First-principles data

compound, symmetry, system, method, cell volume per atom [Å^3/atom], lab value
orthorhombic CaLa₃Ni₂N₂, No. 38, -, DFT (r2SCAN), 20, -
trigonal MgSn₂I₃Br₃, No. 157, "superlattice, 1/1 stacking", DFT-LDA, 33, -
B3 AlP, -, under biaxial strain of -1% in the (001) plane, RPBE, 21, -
cubic MgPb₃S₄, No. 221, -, DFT (PBEsol), 24, -
B1 ZrN, -, under an applied pressure of 5 GPa, DFT (PBEsol), 12, ZrN (Fm-3m) at ambient pressure: volume 11.99 Å³/atom (diffraction)
tetragonal TaHfN, No. 129, -, DFT (r2SCAN), 14, -
CsMgP, P4/nmm, -, r2SCAN+rVV10, 28, -
orthorhombic Ba₂Bi₂Se₂S₃, No. 38, -, r2SCAN+rVV10, 30, -
rhombohedral CdMn₃O₆, No. 146, -, r2SCAN+U, 11, -
rhombohedral ThPa₃Co₄Sn₄, No. 160, -, DFT (r2SCAN), 22, -
tetragonal Al₂PAs, No. 115, under biaxial strain of +3% in the (001) plane, RPBE, 23, -
BeAuC2N3, Pmmn, -, r2SCAN+rVV10, 14, -
cubic LaAg, No. 221, -, DFT (PBE), 28, volume 26.58 Å³/atom (diffraction)
orthorhombic SrNiO₂, No. 63, -, DFT (r2SCAN), 14, volume 14.34 Å³/atom (diffraction)
marcasite-type RhN₂, -, -, DFT (r2SCAN), 9, -
tetragonal SrCaSb, No. 139, -, DFT (r2SCAN), 35, -
rhombohedral Ba₄PdO₆, No. 167, -, DFT (r2SCAN), 17, -
fluorite-type SrCl2, Fm-3m, +1% biaxial strain in the (001) plane, PBE+D3(BJ), 28, unstrained SrCl2 (Fm-3m): volume 28.30 Å³/atom (diffraction)
La3Cu3As4, C2/m, -, r2SCAN+rVV10, 22, -
cubic Ti₃As, No. 223, -, DFT (PBEsol), 15, -
rhombohedral CdVF₆, No. 148, -, r2SCAN+U, 14, -
α-quartz BeF₂, -, -, PET-OMat-S (machine-learned potential), 12, "volume 11.21 Å³/atom (100 K, diffraction)"
Fe2P2O7, P-1, -, DFT (r2SCAN), 11, volume 11.12 Å³/atom (diffraction)
monoclinic Li₃LuO₃, No. 14, -, HSEsol, 10, -
BN, F-43m, at 8 GPa, PET-OMAD-S (machine-learned potential), 6, BN (F-43m) at ambient pressure: volume 5.91 Å³/atom (diffraction)
BaEr2Si3O10, P21/m, -, DFT (r2SCAN), 13, volume 13.44 Å³/atom (diffraction)
cubic SnSi₇, No. 215, under biaxial strain of -1% in the (001) plane, DFT-LDA, 21, -
orthorhombic CrTiOCl₇, No. 42, -, DFT (PBE), 42, -
zinc blende AlAs, -, -, DFT (PBE), 24, volume 22.67 Å³/atom (diffraction)
hexagonal Y₂SnC, No. 194, -, r2SCAN+rVV10, 22, -
rhombohedral PbSnSSe, No. 160, -, DFT-LDA, 25, -
AlSnF5, C2/c, -, DFT (r2SCAN), 13, -